With PBEsol0, we obtain for ordered Hg$_{0.5}$Zn$_{0.5}$Se$_{0.25}$Te$_{0.75}$ (No. 115) a theoretical electronic band gap of 1.26 eV.

Calculations on $\mathrm{V_{Ag}}$ (q = 0) (site 1 of 2) in Ag$_{2}$SnAsSe$_{4}$ (No. 1) (32-atom cell) with optB88-vdW (remark: doubtful: the cells may differ in a second way, such as a distortion that only some of them made, so their differences needn't come from the stated change) yield a density of states within about 0.4 eV of the Fermi energy of 0.315 states/eV per atom.

Calculations on PrRhIn$_{5}$ (No. 123) with r2SCAN meta-GGA yield a worst-axis resistivity scaling figure of merit ρ$_{0}$ × λ of 26.1 ×10⁻¹⁶ Ω m².

Calculations on a (010) film of MgCoGa2 (about 7 Å thick (on the ordered crystal's own axes), with In for the outermost Ga) with DFT (PBEsol) yield an electron work function of 4.33 eV.

Calculations on KHgRuCl$_{6}$ (No. 149) with r²SCAN+rVV10 yield a hull distance of 37 meV/atom, an atomization energy per atom of 2.95 eV/atom, a mass per unit volume of 3.71 g/cm^3 and an E$_{form}$ (SOC) of -1.138 eV/atom.

Calculations on SrAl$_{2}$Te$_{2}$Se$_{2}$ (No. 66) with r²SCAN+rVV10 yield an elastic constant C$_{11}$ of 87.0 GPa, an elastic constant C$_{12}$ of 19.3 GPa, an elastic constant C$_{13}$ of 14.6 GPa, an elastic constant C$_{22}$ of 47.7 GPa, an elastic constant C$_{23}$ of 13.8 GPa and an elastic constant C$_{33}$ of 54.5 GPa.

Calculations on ScSBr (Pmmn) with HSE06 hybrid DFT yield a theoretical monolayer band gap of 3.21 eV.

Calculations on Ca$_{2}$Cu$_{2}$ZnO$_{2}$S$_{2}$ (No. 139) with SevenNet-l3i5+D3(BJ) (machine-learned potential) yield a cell volume per atom of 14.1 A^3/atom.

With r2SCAN meta-GGA, we obtain for Hf6NiAs2 (P-62m) a spectral width of the indefinite-permittivity range of 0.00 eV and a mean imaginary part of the interband dielectric function from 800 to 2500 nm of 27.

With r2SCAN meta-GGA, we obtain for HfFeP (No. 189) a Hf 5d projected DOS at the Fermi level (states/eV per Hf atom) of 0.33, a Fe 3d projected DOS at the Fermi level (states/eV per Fe atom) of 0.37 and a P 3p projected DOS at the Fermi level (states/eV per P atom) of 0.063.

Calculations on hole carriers in AgSb(SO$_{4}$)$_{2}$ (No. 148) with r²SCAN + spin-orbit coupling yield a 300 K Seebeck coefficient when doped to 1e+18 carriers per cubic centimeter of 797 uV/K, a 300 K Seebeck coefficient when doped to 1e+19 carriers per cubic centimeter of 599 uV/K, a 300 K Seebeck coefficient when doped to 1e+20 carriers per cubic centimeter of 400 uV/K and a 300 K Seebeck coefficient when doped to 1e+21 carriers per cubic centimeter of 203 uV/K.

Calculations on Np$_{2}$H$_{2}$Br$_{3}$Cl (No. 156) with r²SCAN+rVV10 yield a hull distance of 0.0 meV/atom, an atomization energy per atom of 4.17 eV/atom, a mass per unit volume of 6.74 g/cm^3 and an E$_{form}$ (SOC) of -1.580 eV/atom.

Calculations on PdCu$_{6}$Ge$_{2}$ (No. 71) with r2SCAN meta-GGA yield a main component V$_{zz}$ of the EFG tensor at Pd of 4.88 ×10²¹ V/m², an electric field gradient asymmetry η at the palladium nucleus of 0.74, an abs(C$_{Q}$) for Pd of 77.9 MHz, a frequency of the uppermost Pd NQR line of 21.5 MHz, a main component V$_{zz}$ of the EFG tensor at Ge of 11.6 ×10²¹ V/m² and an electric field gradient asymmetry η at the germanium nucleus of 0.86.

With r2SCAN meta-GGA, we obtain for CrB-type ZrAl (Cmcm) a heat of formation of -0.52 eV/atom. Measurements on it find a formation enthalpy of -85 kJ/mol.

Calculations on PdSeO$_{4}$ (No. 15) with r²SCAN + spin-orbit coupling (remark: The undoped crystal's own electrons and holes change the coefficient by 10 μV/K or more up to 10¹⁸ per cm³ at 900 K, and the second set's often at heavier doping and lower temperature too. Those values hang on the gap, and on giving electrons and holes the same relaxation time. r2SCAN usually makes a gap too narrow. HSE06 gives these bands a gap of 3.26 eV; The holes are so heavy that they may hop rather than move in bands, which the calculation assumes) yield an undoped thermopower at 900 K with ∇T along the direction of best electrical conduction of -54 uV/K, a S (undoped, second-best conducting axis, 900 K) of -588 uV/K and a 900 K undoped thermopower along the axis of third-highest σ of -214 uV/K.

With r²SCAN+rVV10, we obtain for monolayer Bi2Te3 on PtTe an unrelaxed work of adhesion of 0.306 J m-2, a sheet-to-surface distance of 3.47 Å, a WF of the contact of 4.69 eV and a shift of the vacuum level caused by the 2D overlayer of 0.0321 eV.

With r²SCAN with HSE06 band edges, we obtain for $\mathrm{V_{Ti}}$ in Lu$_{2}$Ti$_{4}$O$_{11}$ (No. 15) (site 8f at 0.03 0.48 0.4) a (2+/+) charge transition level above the VBM of 1.19 eV, a (2+/+) charge transition level below the CBM of 3.62 eV, a (+/0) charge transition level above the VBM of 1.23 eV, a donor ionization energy (+/0) of 3.58 eV, an acceptor ionization energy (0/-) of 1.63 eV and a (0/-) charge transition level below the CBM of 3.18 eV.

Calculations on C12H17NO7 (C2) with r²SCAN+rVV10 yield a mean Bader basin volume V$_{Bader}$ of C of 6.7 Å3, a mean Bader basin volume V$_{Bader}$ of H of 6.1 Å3, a mean Bader basin volume V$_{Bader}$ of O of 15.0 Å3 and a mean Bader basin volume V$_{Bader}$ of N of 14.5 Å3.

With r²SCAN+rVV10, we obtain for Ca$_{3}$SnBr$_{8}$ (No. 166) an average QTAIM charge of Ca of 1.56 e, an average QTAIM charge of Sn of 1.17 e and an average QTAIM charge of Br of -0.73 e.

With r²SCAN+rVV10, we obtain for CaY$_{4}$Te$_{5}$ (No. 87) a VLT (10 nm film) of 81 %, a spectral width of the indefinite-permittivity range of 0.00 eV and a mean imaginary part of the interband dielectric function from 800 to 2500 nm of 6.5.

With DFT (PBEsol), we obtain for 21H-SiC (+1% biaxial strain in the (0001) plane) a cell volume per atom of 10.5 A^3/atom. As measured, unstrained SiC (R3m) has a volume of 10.35 Å³/atom (diffraction).

With PBEsol+DMFT, we obtain for Sc3CoPt2 (P4/mmm) a maximum long-time d-shell magnetic moment in the paramagnetic phase of 0.469 Bohr magnetons, a maximum equal-time d-shell moment of 1.506 Bohr magnetons and a m*/m$_{band}$ of 1.462.

Calculations on RbLi2SnF8 (#2) with r2SCAN meta-GGA yield a magnetization of 0.067 T.

Calculations on YVN2 (P63/mmc) with r2SCAN meta-GGA yield a main component V$_{zz}$ of the EFG tensor at N of -1.14 ×10²¹ V/m², an electric field gradient asymmetry η at the nitrogen nucleus of 0.04, an abs(C$_{Q}$) for N of 0.563 MHz and a frequency of the uppermost N NQR line of 0.428 MHz.

With HSE06+BSE, we obtain for Cs$_{2}$K$_{3}$LiF$_{6}$ (No. 5) an exciton binding energy (lowest direct state) of 1.553 eV, a spectral position of the lowest-energy bright exciton of 5.725 eV and a n(589 nm) with excitonic effects of 1.492.

With DFT (PBEsol), we obtain for a (100) slab of ordered In$_{0.4}$Al$_{0.6}$Sb (No. 119) (4.5 Å film) a surface energy per unit area of 0.47 J m-2.

Calculations on $\mathrm{Nb_{W}}$ (q = 0) (next to 2 Nb and 6 Ta) in Ta$_{2}$NbW$_{3}$ (No. 65) (36-atom cell, from the pure elements) with r2SCAN meta-GGA yield an E$_{f}$ of 0.21 eV.

Calculations on BaAu$_{2}$SnS$_{4}$ (No. 23) (at 300 K) with r²SCAN+rVV10 yield a lattice thermal conductivity along the a axis of 1.7 W/mK, a b-direction phonon thermal conductivity k$_{ph}$ of 0.65 W/mK and a lattice part of the thermal conductivity along c of 1.3 W/mK.

With HSE06 hybrid DFT, we obtain for Mg on In's site next to Si on In's site in zinc-blende InP (F-43m) an E$_{b}$ (positive = bound) for Fermi energy at the valence band edge of 0.32 eV, an E$_{b}$ (positive = bound) for Fermi energy at mid-gap of 0.32 eV, an E$_{b}$ (positive = bound) for Fermi energy at the conduction band edge of 0.32 eV and an E$_{b}$ (positive = bound) for neutral pair from neutral constituents of 1.67 eV.

With HSE06 hybrid DFT, we obtain for Pt$_{5}$AuIn$_{2}$ (No. 139) (remark: doubtful: it includes the strain energy of another functional's geometry) a heat of formation of -0.49 eV/atom.

With r²SCAN+rVV10, we obtain for La$_{5}$Te$_{5}$S$_{2}$ (No. 12) an elastic constant C$_{44}$ of 18.5 GPa, an elastic constant C$_{55}$ of 19.7 GPa, an elastic constant C$_{66}$ of 40.7 GPa, an elastic constant C$_{15}$ of -4.4 GPa, an elastic constant C$_{25}$ of -1.0 GPa and an elastic constant C$_{35}$ of -2.6 GPa.

With r2SCAN meta-GGA, we obtain for Ba$_{4}$GaTaO$_{8}$ (No. 65) a heat of formation of -2.98 eV/atom.